Simulation summary

According to r²SCAN, monoclinic Ni-Pd-Cu compound Ni4PdCu [C2/m] has a volume of 11.5 Å³ per atom.
At the HSE06 level, rhombohedral Al2B5N6P [R3m] shows a volume of 7.9 Å³ per atom.
According to PET-OMAD-S (machine-learned potential), Pt3Cu4 [R3m] (at 6 GPa) has a volume of 12.8 Å³ per atom.
According to PET-OMAD-S (machine-learned potential), CuGeSiP3 [Cm] has a volume of 18.3 Å³ per atom.
According to r²SCAN, trigonal Mn2Rh3Ge (manganese rhodium germanide) [P-3m1] has a volume of 13.8 Å³ per atom.
According to rSCAN, trigonal dizirconium carbide (Zr2C) [P-31m] has a volume of 17.0 Å³ per atom.
According to PBEsol, tetragonal V-Zn-Ga compound VZnGa2 [I-4m2] has a volume of 14.1 Å³ per atom.
According to HSEsol, tetragonal AgZn2GaS4 (silver zinc gallium sulfide) [I-42m] has a volume of 20.1 Å³ per atom.
At the r²SCAN level, La2Pd12Si7 [P-3] shows a volume of 16.2 Å³ per atom.
According to r2SCAN+rVV10, triclinic (NH4)2Si(NH3)S3·2NH3 [P-1] has a volume of 9.9 Å³ per atom. When it is measured, the volume is 10.36 Å³/atom (123 K, diffraction).
At the r²SCAN level, tetragonal Ir-Co-Al-Ga compound Ir2Co4AlGa5 [I4/mmm] shows a volume of 12.4 Å³ per atom.
According to r²SCAN, cubic calcium scandium silicate (Ca3Sc2Si3O12) [Ia-3d] has a volume of 11.5 Å³ per atom. Measurements on Ca3Sc2Si3O12 (Ia-3d) find a volume of 11.40 Å³/atom (diffraction).